{"compound": "rubidium", "space_group": "Im-3m, no. 229", "system": "+2.4% biaxial strain in the (111) plane", "method": "DFT-PBEsol", "volume [Å3/atom]": 89.3, "measured": "unstrained Rb (Im-3m): volume = 87.10 Å³/atom (5 K, diffraction)"}